Calculated properties

Formula  Symmetry  System  Functional  Remark  Result  expt.
PdTe₂/ML HfSe₂  -  -  r2SCAN+rVV10  -  work per unit area to rigidly separate the interface 0.264 J/m^2; out-of-plane spacing between the 2D layer and the electrode 3.425 angstrom; work function Φ of the contact 4.790 eV; shift of the vacuum level caused by the 2D overlayer 0.248 eV  -
Cu2O  Imma  -  HSE06 + SOC  -  conductivity-to-relaxation-time ratio (undoped, a direction, 600 K) 0.0058 ×10¹⁸ per Ω m s; conductivity-to-relaxation-time ratio (undoped, a direction, 900 K) 0.15 ×10¹⁸ per Ω m s; undoped conductivity σ along lattice vector b divided by scattering time τ at 600 K 0.0047 ×10¹⁸ per Ω m s; undoped conductivity σ along lattice vector b divided by scattering time τ at 900 K 0.12 ×10¹⁸ per Ω m s; intrinsic σ/τ along c at 600 K 0.0013 ×10¹⁸ per Ω m s; intrinsic σ/τ along c at 900 K 0.035 ×10¹⁸ per Ω m s  -
hexagonal ZrMn₆Sn₆  #191  -  r2SCAN  -  electric field gradient Vzz at Zr 1.01 ×10²¹ V/m²; EFG asymmetry parameter η at the Zr site 0.00; Zr quadrupolar coupling constant CQ (absolute value) 4.28 MHz; highest NQR transition frequency for Zr 1.28 MHz; electric field gradient Vzz at Mn -3.35 ×10²¹ V/m²; EFG asymmetry parameter η at the Mn site 0.32  -
monoclinic K₂CrH₂F₈  #14  -  r2SCAN+U  -  shear modulus μ 12.2 GPa; Young modulus 30.3 GPa; Poisson's ratio ν 0.24; crystal density 2.68 g cm⁻³; modulus of hydrostatic compression 18.4 GPa; A^U 0.64  -
CsGaH4  Pnma  -  r2SCAN  -  number of electrons in occupied 1s states per H atom 1.2; centroid of the occupied H 1s PDOS (E_VBM = 0) -1.22 eV  -
orthorhombic FrCuNpSe₃  #63  -  r2SCAN+rVV10  -  electric field gradient Vzz at Fr 15.9 ×10²¹ V/m²; EFG asymmetry parameter η at the Fr site 0.76; electric field gradient Vzz at Cu -0.64 ×10²¹ V/m²; EFG asymmetry parameter η at the Cu site 0.40; Cu quadrupolar coupling constant CQ (absolute value) 3.41 MHz; highest NQR transition frequency for Cu 1.75 MHz  -
Mg2Mo3O8  P63mc  Cr on Mg's site, site 2b at 1/3 2/3 0  r2SCAN with HSE06 band edges  further charges may be stable  emission linewidth at 300 K for electron capture by the +2 charge state 0.41 eV  -
tetragonal SrZrN₂  #122  under an applied pressure of 4.5 GPa  HSE06  -  relative volume variation -5.832 %  -
orthorhombic Mg₂CuIn  #38  -  r2SCAN  -  bare plasma frequency ωpl 6.75 eV; root-mean-square Fermi velocity 10.6 ×10⁵ m/s; ρλ 12.1 ×10⁻¹⁶ Ω m²; ωp,min 5.75 eV; maximum plasma energy ħω_p 7.39 eV; ρλ along the most favorable axis 10.4 ×10⁻¹⁶ Ω m²  -
orthorhombic BaSbF₅  #57  -  r2SCAN  -  one-dimensional r.m.s. amplitude of vibration of barium atoms at 0 K 0.038 angstrom; one-dimensional r.m.s. amplitude of vibration of antimony atoms at 0 K 0.040 angstrom; one-dimensional r.m.s. amplitude of vibration of fluorine atoms at 0 K 0.073 angstrom  -
a-(In₂O₃)₀.₆₈₁(ZnO)₀.₃₁₉  -  -  r2SCAN+rVV10  a learned potential made the glass  volumetric mass density 6.74 g cm⁻³  -
tetragonal PbTiO₃  #99  -  MS2  -  ΔEf -2.38 eV/atom  formation enthalpy = -1191 kJ/mol (single crystal, 298 K, Knudsen effusion mass spectrometry with DSC heat capacities)
monoclinic Cd₂ZnHgSe₂Te₂  #8  -  OFR2  doubtful: it includes the strain energy of another functional's geometry  ΔEf -0.44 eV/atom  -
monoclinic Li₄RhSbO₆  #5  -  r2SCAN  without LO-TO splitting  highest-frequency Γ mode without LO–TO splitting 622 cm^-1  -
Ti5Ge3  P63/mcm  -  optB88-vdW  -  local spin moment on Ti 0.00 Bohr magnetons  -
Y2Cu4GeSi3  P-4m2  -  r2SCAN  -  bare plasma frequency ωpl 4.89 eV; root-mean-square Fermi velocity 6.65 ×10⁵ m/s; ρλ 14.4 ×10⁻¹⁶ Ω m²; ωp,min 4.50 eV; maximum plasma energy ħω_p 5.07 eV; ρλ along the most favorable axis 13.5 ×10⁻¹⁶ Ω m²  -